Simulation summary

Calculations on ordered Ga0.5Al0.5N (P4/mmm) (at 20 GPa) with GGA-PBEsol yield a computed energy gap of 1.51 eV. Calculations on TlCuOF (Ima2) with r²SCAN yield an average volume per atom of 15.3 A^3/atom. Calculations on NaHF2 (I4/mcm) with PET-OMAD-S (machine-learned potential) yield a lowest Γ-point phonon frequency excluding acoustic modes (imaginary reported as negative) of 87.55 cm-1. With r2SCAN+U, we obtain for Co2F3 (R-3c) a density of 5.11 g cm⁻³ and an E_hull (compound itself excluded from the hull) of 283 meV per atom. Calculations on LiFeW3Cl12 (P312) (element: W) with PBEsol+U+V (U and V by linear response) yield a fundamental gap from Hubbard-corrected PBEsol (PBEsol+U+V) of 2.99 eV. Calculations on PdGeS3 (Pmma) (temperature: 300, bands: hse06, carriers: holes, doping: 19) with AMSET (r2SCAN's bands fitted to HSE06's, with spin-orbit coupling) yield a ratio of POP to total scattering rate for holes in the pristine crystal at T = 300 K of 88 %, a hole drift mobility μ computed using AMSET at a carrier density of 10¹⁹ cm⁻³ and 300 K of 18 cm2/V·s, an AMSET electrical conductivity at 300 K for a hole concentration of 10¹⁹ cm⁻³ of 29 S/cm and an AMSET-predicted Seebeck coefficient α at nh = 10¹⁹ cm⁻³ and T = 300 K of 415 μV/K. With GGA-PBEsol, we obtain for L12 Ni3Ge (at 12 GPa) a lowest Γ-point phonon frequency excluding acoustic modes (imaginary reported as negative) of 192.0 cm-1. With r2SCAN+rVV10, we obtain for ordered Mg2.5Zn0.5PN (I422) a net magnetization of 0.00 μ_B/atom. With GGA-PBE, we obtain for the (110) facet of NbPt (Cmcm) a γ_surf of 2.03 J/m2. With GGA-PBEsol, we obtain for TaMo3 (Fm-3m) an aggregate compressional wave velocity VP of 5.838 km/s, a transverse wave speed cT in a polycrystalline solid of 3.064 km/s and a Debye characteristic temperature from elastic data of 406.4 K. Calculations on Zn2B2O5 (Cm) with r2SCAN+rVV10 yield an average volume per atom of 10.8 A^3/atom. With LDA, we obtain for the (110) facet of c-BN (11.5 Å film) a computed min. direct gap of 2.852 eV. Experiment gives BN (hexagonal (layered), P63/mmc) a smallest direct gap of 6.42 eV (film, 300 K, photocurrent excitation spectroscopy).